Reported measurements

- Cs6K3GaSb4 (P63/mmc, Z = 2, diffraction): volume of the unit cell (experimental) 1199 Å³